When LaRu₃B₂ [P6/mmm, #191] is calculated with r2SCAN meta-GGA, the magnetic moment is 0.00 μB/atom.
We ran r2SCAN, from the optical spectrum on BaIn₄Pb₄ [I4/mmm, #139] and found that its intraband plasma frequency is 5.21 eV.
When a nanosheet of Ga₄TeSe₃ [P2/m, #10] (1 layer thick) is calculated with r2SCAN+D3(BJ), the cleavage energy E_cl is 0.25 J m⁻².
When Sr₁₄Sn₃As₁₂ [R3, #146] is calculated with r2SCAN+rVV10, the mean atomic volume is 29.3 Å³ per atom.
When TiWC [P3m1, #156] is calculated with PET-OMat-S (machine-learned potential), the bulk modulus B_0 is 223 GPa.
When BeAs₉ [P3m1, #156] is calculated with r2SCAN, from the optical spectrum, the intraband plasma frequency is 2.28 eV.
We ran DFT (PBEsol) on B2 BePd [Pm3̄m, #221] and found that its elastic stiffness constant C44 is 88.97 GPa, its intraband plasma frequency ω_p (isotropic average) is 7.100 eV, its bulk resistivity × MFP, directional mean is 7.783 10⁻¹⁶ Ω m², its Poisson's ratio (Hill) is 0.334, its longitudinal wave velocity of the polycrystalline aggregate is 5.740 km/s and its transverse elastic wave velocity in the polycrystal is 2.866 km/s.
We ran r2SCAN meta-GGA on Y4NiCu3Si4 [P-6m2] and found that its theoretical E_g is 0.00 eV.
We ran r2SCAN meta-GGA on Ba₂PN₃ [Cmcm, #63] and found that its enthalpy of formation is -1.01 eV per atom.
We ran r2SCAN meta-GGA on SnGeI₄ [P2₁, #4] (temperature: 300, doping: 20) and found that its Fermi surface complexity factor at 300 K for an electron concentration of 10²⁰ cm⁻³ is 16.3, its ratio of the maximum n-type power factor along the best axis to the worst-axis power factor at the same carrier concentration and 300 K is 265.1, its N_v*K* for holes (p = 10²⁰ cm⁻³, T = 300 K) is 3.8 and its best-to-worst-axis S²σ ratio at 300 K, at the hole concentration that maximizes the best-axis S²σ is 18.8.
When LiGaO₂ [Cmc2₁, #36] (non-spin-polarized) is calculated with r2SCAN+U, the mean atomic volume is 9.0 Å³ per atom. In experiments on LiGaO2 (Pna21), the volume is 10.75 Å³/atom (diffraction).
When fluorite-type PtIn₂ is calculated with r2SCAN meta-GGA, the enthalpy of formation is -0.61 eV per atom.
When TlTaS₃ [Pnma, #62] is calculated with r2SCAN meta-GGA, the ρ is 6.73 g/cm3, the energy above the convex hull of competing phases is -32 meV atom⁻¹ and the cohesion energy is 4.74 eV per atom.
We ran DFT (PBEsol) on B2 TiRu and found that its enthalpy of formation is -0.75 eV per atom. When it is measured, the formation enthalpy is -154 kJ/mol (by calorimetry).
We ran r2SCAN+rVV10 on Cu2MgO4 [R-3m] and found that its ρ is 5.29 g/cm3 and its cohesion energy is 4.23 eV per atom.
We ran a hybrid's calculation of manganese's light (HSE06 ΔSCF on r2SCAN+U's structure, scaled to measurement) on K2CdP2O7 [P-421m] and found that its photon energy of Mn(II) emission is 2.14 eV.
When Al2Ga4PN5 [P1] is calculated with DFT (PBEsol), the mean atomic volume is 12.4 Å³ per atom.
We ran r2SCAN+rVV10 on Bi₂Sn₃I₆ [P3̄m1, #164] and found that its ρ is 5.80 g/cm3, its energy above the convex hull of competing phases is 20 meV atom⁻¹ and its cohesion energy is 2.61 eV per atom.
When CaCAs₂ [R3̄m, #166] is calculated with DFT (PBEsol), the theoretical smallest direct gap is 0.551 eV.
We ran RPBE on CdHgSe₂ [P3m1, #156] and found that its theoretical HOMO-LUMO energy gap ΔE_HL is 0.000 eV.
When CuAu-ordered GaAlAs2 [P-4m2] is calculated with DFT (PBE) (remark: without LO-TO splitting), the top zone-centre optical mode is 359 cm^-1.
We ran HSE06 hybrid DFT on Hf₂O₂(CO₃)F₂ [Amm2, #38] and found that its theoretical lowest direct bandgap is 6.32 eV, its ρ is 4.75 g/cm3 and its energy above the convex hull of competing phases is 98 meV atom⁻¹.
We ran DFT (PBEsol) on HfPd2Ga [Fm-3m] and found that its lowest Γ-point phonon frequency excluding acoustic modes (imaginary reported as negative) is 87.08 cm^-1.
We ran rev-vdW-DF2 on a nanosheet of Ge₂SSe [P2₁/m, #11] (N = 2 layers) and found that its cleavage energy E_cl is 0.48 J m⁻².